PBEsol+DMFT predicts that S4 Te2 Ti3 (space group P3m1, #156) has an electronic heat capacity coefficient γ of 8.793 mJ/(mol K²).
r²SCAN+rVV10 gives ZnB2C8N8 (space group P-3m1) an isochoric heat capacity (50 K) of 70 J/(mol K), an isochoric heat capacity (100 K) of 152 J/(mol K), an isochoric heat capacity (200 K) of 253 J/(mol K), an isochoric heat capacity (298 K) of 308 J/(mol K), an isochoric heat capacity (600 K) of 380 J/(mol K) and an isochoric heat capacity (1000 K) of 422 J/(mol K).
PBEsol+DMFT gives V2Sn (space group I4/mmm) (+2% biaxial strain in the (100) plane, other dimensions held) an electronic heat capacity coefficient γ of 6.534 mJ/(mol K²).
r²SCAN predicts that Y2AgSi3 (space group Fmmm) has an energy above hull of 0.0 meV/atom, a cohesive energy of 4.86 eV/atom, a states at Fermi level of 0.25 per eV per atom, an unenhanced Sommerfeld coefficient of 3.54 mJ/(mol K²) and a density of 5.16 g/cm³.
GGA-PBEsol gives Fe3 Si1 Ti2 (space group P$\bar{3}$m1, #164) a mean linear thermal expansion coefficient at 300 K of 6.912 10⁻⁶/K, a mean Grüneisen parameter at 300 K of 1.585 and a heat capacity at constant pressure at 300 K of 130.44 J/(mol K).
PBEsol+DMFT predicts that C1 Mo1 (space group P6$_{3}$/mmc, #194) has an electronic heat capacity coefficient γ of 2.186 mJ/(mol K²). As measured, C1 Mo1 (phase not stated) has a Sommerfeld coefficient of 4.4 mJ/(mol K²) (nearly stoichiometric, composition closest to 1:1).
r²SCAN gives La2Au3Zn5 (space group Ibam) an energy above hull of 13 meV/atom, a cohesive energy of 3.11 eV/atom, a states at Fermi level of 0.52 per eV per atom, an unenhanced Sommerfeld coefficient of 12.3 mJ/(mol K²), a density of 9.78 g/cm³ and a formation energy with spin-orbit coupling of -0.578 eV/atom.
r²SCAN+rVV10 predicts that Ag1 Sb3 Te4 (space group I4/mmm, #139) has an energy above hull of 78 meV/atom, a cohesive energy of 2.73 eV/atom, a states at Fermi level of 0.50 per eV per atom, an unenhanced Sommerfeld coefficient of 9.44 mJ/(mol K²), a density of 6.96 g/cm³ and a formation energy with spin-orbit coupling of -0.027 eV/atom.
PBEsol+DMFT predicts that Al4 Cu1 Ni1 Rh6 (space group I4/mmm, #139) (+2.4% biaxial strain in the (001) plane) has an electronic heat capacity coefficient γ of 35.92 mJ/(mol K²).
r²SCAN predicts that Mg6 Pd16 Si7 (space group Fm$\bar{3}$m, #225) has an energy above hull of 0.0 meV/atom, a cohesive energy of 4.45 eV/atom, a states at Fermi level of 0.43 per eV per atom, an unenhanced Sommerfeld coefficient of 29.6 mJ/(mol K²) and a density of 7.79 g/cm³.
PET-OMAD-S (machine-learned potential) gives w-BN a mean linear thermal expansion coefficient at 300 K of 1.745 10⁻⁶/K, a mean Grüneisen parameter at 300 K of 0.794, a heat capacity at constant pressure at 300 K of 17.100 J/(mol K) and an entropy at 298.15 K of 7.284 J/(mol K). As measured, it has a linear thermal expansion coefficient of 2.7 10⁻⁶/K (wurtzite (w-BN)) and a heat capacity of 16.51 J/(mol K) (w-BN (wurtzite), 300 K). As measured, BN (P63/mmc) has a standard entropy of 15 J/(mol K) (298.15 K, evaluated compilation).
r²SCAN predicts that Ag3In with Cu on 5 of 15 Ag sites and Zn on 2 of 5 In sites has a volume change on forming from the elements of -4.89 %, a heat of formation of -0.00259 eV/atom and an energy above competing phases of 0.047 eV/atom.
PBEsol+DMFT predicts that B2 TiAu (space group Pm-3m) (at 5 GPa) has an electronic heat capacity coefficient γ of 12.934 mJ/(mol K²).
r²SCAN predicts that Co5 Ir2 (space group C2/m, #12) has an energy above hull of 36 meV/atom, a cohesive energy of 5.38 eV/atom, a states at Fermi level of 0.76 per eV per atom, an unenhanced Sommerfeld coefficient of 12.53 mJ/(mol K²), a density of 13.25 g/cm³ and a formation energy with spin-orbit coupling of 0.034 eV/atom.
r²SCAN predicts that Ta4BTe5 (space group C2/m) has an energy above hull of 41 meV/atom, a cohesive energy of 5.41 eV/atom, a states at Fermi level of 0.27 per eV per atom, an unenhanced Sommerfeld coefficient of 6.3 mJ/(mol K²), a density of 9.86 g/cm³ and a formation energy with spin-orbit coupling of -0.471 eV/atom.
r²SCAN+rVV10 predicts that Cd4 S2 Se1 Te1 (space group I$\bar{4}$2m, #121) has a vibrational entropy (50 K) of 65.6 J/(mol K), a vibrational entropy (100 K) of 142.4 J/(mol K), a vibrational entropy (200 K) of 254.4 J/(mol K), a vibrational entropy (298 K) of 328.0 J/(mol K), a vibrational entropy (600 K) of 463.2 J/(mol K) and a vibrational entropy (1000 K) of 564.8 J/(mol K).
r²SCAN predicts that Ca1 La3 Zn2 (space group Pmc2$_{1}$, #26) has an energy above hull of 13 meV/atom, a cohesive energy of 3.02 eV/atom, a states at Fermi level of 0.77 per eV per atom, an unenhanced Sommerfeld coefficient of 10.86 mJ/(mol K²) and a density of 5.46 g/cm³.
r²SCAN+rVV10, harmonic, at constant volume gives Ru1 S16 W7 (space group Amm2, #38) a harmonic heat capacity at 298 K by r2SCAN of 506 J/(mol K).
r²SCAN predicts that Bi1 O3 Sr1 (space group R3, #146) has a vibrational entropy (50 K) of 14.5 J/(mol K), a vibrational entropy (100 K) of 42.5 J/(mol K), a vibrational entropy (200 K) of 94.0 J/(mol K), a vibrational entropy (298 K) of 133.5 J/(mol K), a vibrational entropy (600 K) of 213.5 J/(mol K) and a vibrational entropy (1000 K) of 275.5 J/(mol K).
r²SCAN gives tongbaite (Cr$_{3}$C$_{2}$) an isochoric heat capacity (50 K) of 5.0 J/(mol K), an isochoric heat capacity (100 K) of 29.5 J/(mol K), an isochoric heat capacity (200 K) of 71.5 J/(mol K), an isochoric heat capacity (298 K) of 93.5 J/(mol K), an isochoric heat capacity (600 K) of 115.5 J/(mol K) and an isochoric heat capacity (1000 K) of 121.0 J/(mol K). Experiment gives it a heat capacity of 99.33 J/(mol K) (298.15 K).
r²SCAN+rVV10 gives Cl6 Cu2 K2 Tl1 (space group P$\bar{1}$, #2) an energy above hull of 47 meV/atom, a cohesive energy of 3.21 eV/atom, a states at Fermi level of 0.43 per eV per atom, an unenhanced Sommerfeld coefficient of 11.0 mJ/(mol K²), a density of 3.45 g/cm³ and a formation energy with spin-orbit coupling of -1.343 eV/atom.
PBEsol+DMFT predicts that Mo4 V1 (space group R$\bar{3}$m, #166) has an electronic heat capacity coefficient γ of 6.915 mJ/(mol K²).
r²SCAN+rVV10 predicts that Rb2MgU2S6 (space group C2/m) has an energy above hull of 26 meV/atom, a cohesive energy of 4.80 eV/atom, a states at Fermi level of 0.20 per eV per atom, an unenhanced Sommerfeld coefficient of 5.2 mJ/(mol K²), a density of 4.56 g/cm³ and a formation energy with spin-orbit coupling of -1.720 eV/atom.
r²SCAN gives Ce1 Cu2 In1 (space group Fm$\bar{3}$m, #225) an isochoric heat capacity (50 K) of 50.8 J/(mol K), an isochoric heat capacity (100 K) of 82.0 J/(mol K), an isochoric heat capacity (200 K) of 94.8 J/(mol K), an isochoric heat capacity (298 K) of 97.6 J/(mol K), an isochoric heat capacity (600 K) of 99.2 J/(mol K) and an isochoric heat capacity (1000 K) of 99.6 J/(mol K).
PBEsol+DMFT predicts that As1 N1 Ni2 Sb1 Sr2 (space group P1, #1) has an electronic heat capacity coefficient γ of 11.193 mJ/(mol K²).
r²SCAN+U+rVV10 gives Cs3Ti2Br9 (space group Cmc21) an isochoric heat capacity (50 K) of 199 J/(mol K), an isochoric heat capacity (100 K) of 283 J/(mol K), an isochoric heat capacity (200 K) of 328 J/(mol K), an isochoric heat capacity (298 K) of 339 J/(mol K), an isochoric heat capacity (600 K) of 347 J/(mol K) and an isochoric heat capacity (1000 K) of 349 J/(mol K).
PBEsol+DMFT predicts that Cu1 O3 Y1 (space group Pm$\bar{3}$m, #221) has an electronic heat capacity coefficient γ of 3.150 mJ/(mol K²).
r²SCAN+rVV10 gives WSeS (space group P-6m2) a volume at 300 K of 19.49 Å³/atom, a density at 300 K of 8.38 g/cm³, a static bulk modulus of 40 GPa, a bulk modulus at 0 K of 39 GPa, a bulk modulus at 300 K of 37 GPa and a heat capacity at constant pressure at 300 K of 66.6 J/(mol K).
PBEsol+DMFT predicts that Fe2 Se6 Sr1 (space group P$\bar{3}$1m, #162) (at 1.5 GPa) (remark: doubtful: the cells may differ in a second way, such as a distortion that only some of them made, so their differences needn't come from the stated change) has an electronic heat capacity coefficient γ of 33.039 mJ/(mol K²).
r²SCAN predicts that Ag1 F1 Sr1 Te1 (space group P4/nmm, #129) has an isochoric heat capacity (50 K) of 45.2 J/(mol K), an isochoric heat capacity (100 K) of 74.4 J/(mol K), an isochoric heat capacity (200 K) of 91.6 J/(mol K), an isochoric heat capacity (298 K) of 96.0 J/(mol K), an isochoric heat capacity (600 K) of 98.8 J/(mol K) and an isochoric heat capacity (1000 K) of 99.6 J/(mol K).
r²SCAN predicts that Ga1 Ge2 Sr5 (space group I4/mcm, #140) has an energy above hull of 56 meV/atom, a cohesive energy of 3.00 eV/atom, a states at Fermi level of 0.35 per eV per atom, an unenhanced Sommerfeld coefficient of 6.64 mJ/(mol K²) and a density of 3.98 g/cm³.
PET-OMat, harmonic, on a structure that the potential relaxed and DFT didn't predicts that Sr2SnC3 (space group C2/m) has a ratio of the lowest phonon gap's upper edge to its lower (1 if there is no gap) by a learned potential of 1, a zero-point energy by a learned potential of 85.8 meV per atom and a vibrational entropy at 298 K by a learned potential of 165.6 J/(mol K).